Simulation summary

PET-OMat-S (machine-learned potential) gives Mn$_{3}$Fe$_{2}$Co [Pm, No. 6] a volume per atom of 11.1 Å³ per atom.
r²SCAN0 predicts that EuTiO$_{3}$ [Pm-3m, No. 221] has an elastic modulus C$_{33}$ of 385 GPa, an elastic modulus C$_{44}$ of 130 GPa and an elastic modulus C$_{66}$ of 130 GPa. As measured, it has a C44 of 116.3 GPa (cubic perovskite, single crystal, 288 K, resonant ultrasound spectroscopy).
DFT (r2SCAN) gives ZnAl2Se4 [P-42m] a mean Bader charge on zinc atoms of 0.82 e, a mean Bader charge on aluminum atoms of 2.22 e and a mean Bader charge on selenium atoms of -1.31 e.
r²SCAN+rVV10 predicts that P21/m PbTi3O7(100) on Cmcm Ta3N5(001) has a work of separation per unit area of 1.60 J/m2, a shortest interatomic distance across the interface of 2.03 Å and an interface dipole potential of -1.64 eV.
HSE06 + SOC predicts that conduction-band electrons in Ag$_{2}$MgSiSe$_{4}$ [I-42m, No. 121] has a thermoelectric power (TEP) at 300 K with doping of 1e+18 per cubic centimetre of -275 μV K⁻¹, a thermoelectric power (TEP) at 300 K with doping of 1e+19 per cubic centimetre of -108 μV K⁻¹ and a thermoelectric power (TEP) at 300 K with doping of 1e+20 per cubic centimetre of -28 μV K⁻¹.
DFT (r2SCAN) gives Ba$_{4}$LaZr$_{3}$O$_{12}$ [Im-3m, No. 229] a mean Bader charge on barium atoms of 1.59 e, a mean Bader charge on lanthanum atoms of 2.08 e, a mean Bader charge on zirconium atoms of 2.63 e and a mean Bader charge on oxygen atoms of -1.36 e.
r²SCAN+rVV10 gives K3CeBi3S8 [R-3m] a per-atom electron population of the occupied K(3p) states of 6.0, a potassium 3p band centre (filled states only, valence band top at zero) of -12.93 eV, a per-atom electron population of the occupied Ce(5d) states of 2.2, a per-atom electron population of the occupied Ce(4f) states of 1.0, a cerium 4f band centre (filled states only, valence band top at zero) of -0.68 eV and a per-atom electron population of the occupied Bi(6s) states of 2.0.
DFT (r2SCAN) predicts that MoGa2B [P-3m1] has a ΔE$_{f}$ of -0.14 eV atom⁻¹.
hybrid DFT (HSE06) predicts that CuBe2GaS4 [I-4] has a computed lowest direct bandgap of 3.40 eV and a bandgap calculated with spin–orbit coupling (SOC) of 3.40 eV.
r²SCAN and r²SCAN+rVV10 gives Ba3LaYS6 [R-3c] an ε$_{s}$ of 14.5.
DFT (r2SCAN) gives Ag3Cd2RuO6 [C2/m] a magnetization M of 0.00 μ_B/atom.
HISS gives SrCuO2 [Cmcm] (-1% uniaxial strain along [010]) a volume per atom of 13.7 Å³ per atom.
DFT (r2SCAN) predicts that Ir3Hf on amorphous Al2O3 (remark: a learned potential made the glass; this method failed a lab check: effective work function on HfO₂) has an effective work function of 4.60 eV.
DFT (r2SCAN) gives HfZn$_{3}$ [P6$_{3}$/mmc, No. 194] a bare plasma frequency ω$_{pl}$ of 4.55 eV, a square root of the mean-square Fermi velocity of 5.23 ×10⁵ m/s, a product of resistivity and mean free path of 13.8 ×10⁻¹⁶ Ω m², a minimum plasma frequency of 4.41 eV, a maximum Drude plasma frequency of 4.62 eV and a figure of merit ρλ along the optimal transport axis of 13.7 ×10⁻¹⁶ Ω m².
DFT (r2SCAN) gives Ba6Cu2N [P21/c] a volume per atom of 39.4 Å³ per atom.
DFT (r2SCAN) gives MnAlCr4S8 [F-43m] an imaginary part of the interband dielectric function at 3 eV of 5.6 and an imaginary part of the interband dielectric function at 5 eV of 7.8.
DFT (r2SCAN) gives Y$_{2}$RuRhZn [Imm2, No. 44] a main component V$_{zz}$ of the EFG tensor at Y of -6.23 ×10²¹ V/m², an Y-site field-gradient asymmetry parameter of 0.68, a main component V$_{zz}$ of the EFG tensor at Ru of -11.8 ×10²¹ V/m², a Ru-site field-gradient asymmetry parameter of 0.53, a magnitude of the Ru quadrupole coupling constant of 132 MHz and a highest zero-field quadrupole resonance frequency of the Ru nuclei of 37.6 MHz.
MGGAC predicts that a film, in (100) orientation, of AuAg$_{4}$In (about 13 Å thick (on the ordered crystal's own axes), with Pd for the outermost Ag) has a computed energy band gap of 0.00 eV.
HSE06 + SOC predicts that conduction-band electrons in SrCaTi$_{2}$O$_{6}$ [Pmc2$_{1}$, No. 26] has a thermoelectric power (TEP) at 900 K with doping of 1e+18 per cubic centimetre of -777 μV K⁻¹, a thermoelectric power (TEP) at 900 K with doping of 1e+19 per cubic centimetre of -579 μV K⁻¹, a thermoelectric power (TEP) at 900 K with doping of 1e+20 per cubic centimetre of -383 μV K⁻¹ and a thermoelectric power (TEP) at 900 K with doping of 1e+21 per cubic centimetre of -197 μV K⁻¹.
r²SCAN shifted to the HSE06 gap gives Bi$_{2}$CmO$_{4}$At [P4/mmm, No. 123] a refractive index perpendicular to the c axis at 589 nm of 2.78 and a n (E ∥ c, λ = 589 nm) of 2.54.
DFT (r2SCAN) gives Pd$_{3}$Ge [Immm, No. 71] a main component V$_{zz}$ of the EFG tensor at Ge of -7.22 ×10²¹ V/m², a Ge-site field-gradient asymmetry parameter of 0.63, a magnitude of the Ge quadrupole coupling constant of 34.2 MHz and a highest zero-field quadrupole resonance frequency of the Ge nuclei of 5.51 MHz.
r²SCAN + SOC gives NaBaTiNbO$_{6}$ [F-43m, No. 216] a spin-orbit split-off energy of 0.017 eV, a VB spin splitting of 0.00 meV, a conduction-band spin-orbit splitting Δ$_{SO}$ of 0.068 eV and a conduction band spin-splitting energy of 0.00 meV.
MACE-MPA-0+D3(BJ) (machine-learned potential) predicts that Mg$_{2}$CdZnO$_{4}$ [Cm, No. 8] has a frequency of the lowest Γ-point optical mode (negative values denote imaginary frequencies) of 67.34 cm-1.
DFT (r2SCAN) predicts that SrBiVO$_{5}$ [P-1, No. 2] (at 300 K) has a percentage ratio of third-order to harmonic forces under classical thermal sampling of 15, a Γ$_{4ph}$ as a percentage of Γ$_{total}$ for heat-carrying phonons of 11 and a coherence contribution to lattice thermal conductivity in percent of 11.
hybrid DFT (HSE06) predicts that GdGaO3 [Pnma] has a computed energy band gap of 5.71 eV.
DFT (r2SCAN) predicts that the (211) surface of CaPd3V4O12 [Im-3] has a surface formation energy of 0.84 J/m2.
r²SCAN+rVV10 predicts that Cs$_{2}$PuCl$_{4}$F$_{2}$ [C2/m, No. 12] has a hole effective mass along [010] of 5.7 m0 and a m$_{h}$* (4° from c*) of 31 m0.
r²SCAN with HSE06 band edges gives Al at the Ti position (Al$_{Ti}$) in LN-type ZnTiO$_{3}$ (remark: further charges may be stable) a ZPL energy for electron capture by the 0 charge state of 3.93 eV, a d$_{FC}$ (electron capture, initial charge state 0) of 0.98 eV, a mean energy of the phonons coupled to electron capture by a center of charge 0 of 56 meV, a lower bound on the HR factor for electron capture at charge 0 of 17.4, a classical nonradiative multiphonon (NMP) barrier for electron capture in charge state 0 of 2.24 eV and a PL peak position for radiative electron capture by the 0 charge state of 2.96 eV.
HSE06 + SOC gives holes in AlAsO4 [P3121] (remark: The holes are so heavy that they may hop rather than move in bands, which the calculation assumes) a maximum PF/τ at 300 K of 11 ×10¹⁰ W/(m K² s) and a maximum PF/τ at 600 K of 13 ×10¹⁰ W/(m K² s).
hybrid DFT (HSE06) predicts that YFeF$_{6}$ [C2/m, No. 12] has a computed lowest direct bandgap of 5.33 eV.
DFT (r2SCAN) predicts that Cu5Re2O10 [P-1] has a Wulff-shape surface energy Σγ_hkl A$_{hkl}$/ΣA_hkl of 0.24 J/m2, a fraction of the Wulff shape covered by the predominant {hkl} family of 38 %, a flatness of the Wulff construction of 1.23, a particle elongation (Gibbs–Wulff construction) of 1.18, an equilibrium crystal shape (ECS) sphericity Ψ of 0.87 and a nanoparticle formation energy (size 5 nm) of -1.092 eV atom⁻¹.
DD-RSH-CAM gives an O vacancy (V$_{O}$) in zircon-type ScPO$_{4}$ a (2+/0) defect level above the top of the valence band of 4.31 eV and a (2+/0) defect level below the bottom of the conduction band of 4.57 eV.